| compound | symmetry | case | functional | remark | magnetic moment per atom [μB/atom] | expt. |
|---|---|---|---|---|---|---|
| La4AuIn12 | Im-3m, #229 | - | r2SCAN | - | 0.0 | - |
| CrNiB | C2/m | - | r2SCAN | - | 0.0 | - |
| Cu2AuVSe4 | P-42c, #112 | - | r2SCAN | - | 0.0 | - |
| RbLiRuCl6 | P312, #149 | - | r2SCAN+rVV10 | - | 0.2 | - |
| La3Pd4Zn7 | C2/m, #12 | - | r2SCAN | - | 0.0 | - |
| Pb2Cu2Cr2TeS5 | Pm | - | SCAN+rVV10 | - | 0.5 | - |
| LiCo2GaSe4 | I-42m, #121 | - | PBEsol+U | - | 0.0 | - |
| matlockite-type praseodymium oxide chloride | - | - | r2SCAN+rVV10 | 4f moments left out | 0.0 | - |
| Mn4Zn3GaGe4 | Amm2 | - | r2SCAN | - | 0.8 | - |
| stannite CuZn2GaSe4 | - | - | r2SCAN | - | 0.0 | - |
| winstanleyite (titanium tellurite) | - | - | HSE06 | - | 0.0 | - |
| La5Zn4Ge | P4/mmm, #123 | - | r2SCAN | - | 0.0 | - |
| Mg(XeF2)2(AsF6)2 | Pbam, #55 | - | r2SCAN+rVV10 | - | 0.0 | - |
| Ni4Rh2Cu3 | C2/m | - | r2SCAN | - | 0.5 | - |
| shandite Co3Sn2S2 | - | - | r2SCAN | - | 0.1 | net moment 0.129 μB/atom (roughly, at 2 K, by SQUID magnetometry, on a single crystal) |
| FrLuCuS3 | Cmcm | - | r2SCAN+rVV10 | - | 0.0 | - |
| LaMn2Sn2N | Cmmm, #65 | - | PBEsol | - | 0.0 | - |
| Rh2In3 | P-3m1, #164 | - | r2SCAN | - | 0.0 | - |
| CoPt | P-3m1, #164 | - | LDA | - | 1.0 | CoPt (P4/mmm): net moment 1.2 μB/atom |
| ScCo2Sn | P4/mmm | P4/mmm order with 33% unlike pairs | HSE06 | doubtful | 0.4 | ScCo2Sn (Fm-3m): saturation moment per atom 0.255 μB (at 4.2 or 5 K) |
| CsLaZnTe3 | Cmcm, #63 | - | HSE06 | - | 0.0 | - |
| Ni2ZrO5 | R-3m, #166 | - | r2SCAN+U | - | 0.0 | - |
| cubic Laves phase LuFe2 | - | - | vdW-DF3-opt2 | - | 1.0 | saturation moment per atom 0.99 μB (C15) |
| Zr2CoNi | Fm-3m | - | r2SCAN | - | 0.0 | - |
| Cs2CrBr6 | Fm-3m, #225 | +3% uniaxial strain parallel to [110] | PBEsol | - | 0.2 | - |
| RaBa23Bi15O61(NO3) | R3m, #160 | - | r2SCAN | - | 0.0 | - |
| Cd11In | I4_1/amd, #141 | - | r2SCAN | - | 0.0 | - |
| C-type ferric metaphosphate | - | - | r2SCAN+U | - | 0.0 | - |
| LuSc3O6 | I212121 | - | r2SCAN | - | 0.0 | - |
| Ti5NbIn2 | I4/mmm, #139 | - | r2SCAN | - | 0.0 | - |
| SrCa15Bi32O64 | C2/m, #12 | - | r2SCAN+rVV10 | - | 0.0 | - |
| ScPdAs | Pnma, #62 | - | r2SCAN+rVV10 | - | 0.0 | - |